Simulation summary

Within PBEsol+DMFT at 600 K, paramagnetic, α-NiS (double counting: following, kelvin: 600) is found to have a DMFT band gap in the paramagnetic phase of 0.0 eV, a DMFT mass enhancement 1/Z of 1.6, a DMFT Sommerfeld coefficient per mole of formula units of 4.4 mJ/(mol K²), a largest long-lived local moment of the paramagnet along a single axis from dynamical mean-field theory of 0.2 μB and a max. local √⟨m_z²⟩ (DMFT) of 1.11 μB. When NiS (hexagonal NiAs-type, low-temperature phase, P63/mmc) is measured, the band gap is 0.15 eV (single crystal, optical reflectivity). When NiS (nickel arsenide structure, P63/mmc) is measured, the Sommerfeld coefficient is 7.12 mJ/(mol K²) (metallic phase stabilised by non-stoichiometry).